Calculated properties

When AsCa₆Sb₃ (P2₁/c, monoclinic) is calculated with hybrid DFT (HSE06), the calculated least direct gap is 1.52 eV, the calculated band gap with spin-orbit coupling is 1.43 eV and the calculated least direct gap with spin-orbit coupling is 1.43 eV.
We ran hybrid DFT (HSE06) on Mo₂SSe₃ (P3m1, trigonal) and found that its calculated least direct gap is 1.50 eV and its calculated band gap with spin-orbit coupling is 1.20 eV.
In experiments on GeO2 (P3121), the band gap is 6.6 eV (hexagonal, quartz type). When quartz-type GeO₂ is calculated with GW (G0W0@r2SCAN), the calculated least direct gap is 6.78 eV, the quasiparticle weight at valence top is 0.79, the quasiparticle weight at conduction bottom is 0.85, the calculated band gap with spin-orbit coupling is 6.70 eV and the calculated least direct gap with spin-orbit coupling is 6.78 eV.
We ran r2SCAN+rVV10 on Cs₂NaSe₄V (P2₁/m, monoclinic) and found that its calculated least direct gap is 1.52 eV.
As measured, BiKMg (P4/nmm) has a band gap of 0.02 eV (single crystal, 5.2 K, scanning tunnelling spectroscopy). When BiKMg (P4/nmm, tetragonal) is calculated with hybrid DFT (HSE06), the calculated least direct gap is 0.98 eV and the calculated band gap with spin-orbit coupling is 0.37 eV.
When AlGeKO₄ (P6₃, hexagonal) is calculated with DFT (r2SCAN), the calculated least direct gap is 4.65 eV.
We ran hybrid DFT (HSE06) on RbNaTiBr6 (P312) and found that its calculated least direct gap is 2.97 eV and its calculated band gap with spin-orbit coupling is 2.84 eV.
We ran hybrid DFT (HSE06) on Ca3IrN3 (P63/m) and found that its calculated least direct gap is 0.34 eV, its calculated band gap with spin-orbit coupling is 0.30 eV and its calculated least direct gap with spin-orbit coupling is 0.44 eV.
When C₁₀H₁₁F₃O₂S (P2₁, monoclinic) is calculated with hybrid DFT (HSE06), the calculated least direct gap is 4.67 eV and the calculated band gap with spin-orbit coupling is 4.67 eV.
We ran hybrid DFT (HSE06) on KSe₄TeTl (Cm, monoclinic) and found that its calculated least direct gap is 1.50 eV, its calculated band gap with spin-orbit coupling is 1.17 eV and its calculated least direct gap with spin-orbit coupling is 1.43 eV.
When Ag₂CoF₈Sr (P1, triclinic) is calculated with hybrid DFT (HSE06), the calculated least direct gap is 2.17 eV.
When Sr3Ge2O7 (I4/mmm) is calculated with DFT (r2SCAN), the calculated least direct gap is 2.91 eV.
We ran PBE0 on CaMgO₈W₂ (P4̄n2, tetragonal) and found that its calculated least direct gap is 7.21 eV, its density is 4.27 g/cm³ and its energy above competing phases is 78 meV/atom.
When Al₅La₃O₁₂ garnet is calculated with hybrid DFT (HSE06), the calculated least direct gap is 5.24 eV, the density is 5.21 g/cm³ and the energy above competing phases is 55 meV/atom.
When Fr2NbI2Br4 (I4/mmm) is calculated with hybrid DFT (HSE06), the calculated least direct gap is 1.15 eV.
When Cl₇Rb₃Ta (P4/mbm, tetragonal) is calculated with r2SCAN+rVV10, the calculated least direct gap is 0.37 eV and the calculated band gap with spin-orbit coupling is 0.27 eV.
We ran hybrid DFT (HSE06) on BiO₆ScTe (P3̄1c, trigonal) and found that its calculated least direct gap is 3.52 eV and its calculated band gap with spin-orbit coupling is 3.12 eV.
When KRbS₃Sn (P1̄, triclinic) is calculated with hybrid DFT (HSE06), the calculated least direct gap is 3.41 eV, the calculated band gap with spin-orbit coupling is 3.40 eV and the calculated least direct gap with spin-orbit coupling is 3.40 eV.
We ran hybrid DFT (HSE06) on β-CaCr₂O₄ and found that its calculated least direct gap is 4.70 eV.
When Cr₂K₂S₆V (C2/m, monoclinic) is calculated with hybrid DFT (HSE06), the calculated least direct gap is 0.96 eV.
We ran hybrid DFT (HSE06) on (NH₄)₂Pd(C₂O₄)₂·2H₂O (P2₁/c, monoclinic) and found that its calculated least direct gap is 4.36 eV and its calculated band gap with spin-orbit coupling is 4.31 eV.
When CsN3O4 (Pca21) is calculated with hybrid DFT (HSE06), the calculated least direct gap is 4.60 eV and the calculated band gap with spin-orbit coupling is 4.60 eV.
When Bi₂NaPaS₆ (R3, rhombohedral) is calculated with hybrid DFT (HSE06), the calculated least direct gap is 2.53 eV, the calculated band gap with spin-orbit coupling is 1.48 eV and the calculated least direct gap with spin-orbit coupling is 1.55 eV.
When layered perovskite O₄Sr₂Ti (structure relaxed at the r²SCAN level) is calculated with HSE06 with spin-orbit coupling, the calculated least direct gap is 3.69 eV.
When Ba2Zr3O8 (C2/m) is calculated with hybrid DFT (HSE06), the calculated least direct gap is 5.69 eV and the calculated band gap with spin-orbit coupling is 5.46 eV.
Experiment gives Na3Sb (P63/mmc) a band gap of 1.1 eV (hexagonal, Na3As type, n-type). When hexagonal Na₃Sb is calculated with LAK, the calculated least direct gap is 1.23 eV.
We ran hybrid DFT (HSE06) on C₁₂H₁₀Cu₂N₄O₈ (P2₁/c, monoclinic) and found that its calculated least direct gap is 3.43 eV.
When C8H10N4NiO6 (P21/c) is calculated with r2SCAN+rVV10, the calculated least direct gap is 3.36 eV.
When Ga2SnTe (I-42d) is calculated with r2SCANh, the calculated least direct gap is 0.75 eV, the calculated band gap with spin-orbit coupling is 0.57 eV, the density is 5.39 g/cm³ and the energy above competing phases is 33 meV/atom.
When Bi₂NbRh₂Y (Pmn2₁, orthorhombic) is calculated with hybrid DFT (HSE06), the calculated least direct gap is 1.18 eV, the calculated band gap with spin-orbit coupling is 0.93 eV and the calculated least direct gap with spin-orbit coupling is 1.14 eV.
When C₁₄H₁₀O₄ (P2/c, monoclinic) is calculated with r2SCAN+rVV10, the calculated least direct gap is 3.01 eV.
In experiments on AlGa3N4 (alloy, P63mc), the band gap is 3.95 eV (film, 106 nm, 300 K, spectroscopic ellipsometry). We ran hybrid DFT (HSE06) on AlGa₃N₄ (Pm, monoclinic) and found that its calculated least direct gap is 3.76 eV.